{"compound": "monoclinic In₆Se₇", "space_group": "P2₁/m", "method": "r2SCAN+rVV10", "bulk modulus [GPa]": 42}
{"compound": "tetragonal Zr₂PdGa", "space_group": "P4/mmm", "method": "HSE06 hybrid DFT", "bulk modulus [GPa]": 125}
{"compound": "rhombohedral ScAuO₂", "space_group": "R3̄m", "method": "SevenNet-0 (machine-learned potential)", "bulk modulus [GPa]": 136}
{"compound": "tetragonal barium molybdate(VI)", "measured": "bulk modulus = 56 GPa (scheelite, high-pressure synchrotron powder X-ray diffraction)", "method": "DFT (PBE)", "bulk modulus [GPa]": 55}
{"compound": "tetragonal LaZrAs", "space_group": "P4/nmm", "method": "r2SCAN+rVV10", "bulk modulus [GPa]": 80}
{"compound": "cubic Ti₃AuC", "space_group": "Pm3̄m", "method": "r2SCAN meta-GGA", "bulk modulus [GPa]": 183}
{"compound": "TiTc2O6", "space_group": "Pbcn", "system": "no spin", "method": "r2SCAN+U", "bulk modulus [GPa]": 245}
{"compound": "rhombohedral ordered CuAl₀.₅In₀.₅O₂", "space_group": "R3̄m", "system": "lattice fixed to that of Cu₂InGaO₄", "method": "SevenNet-l3i5 (machine-learned potential)", "bulk modulus [GPa]": 125}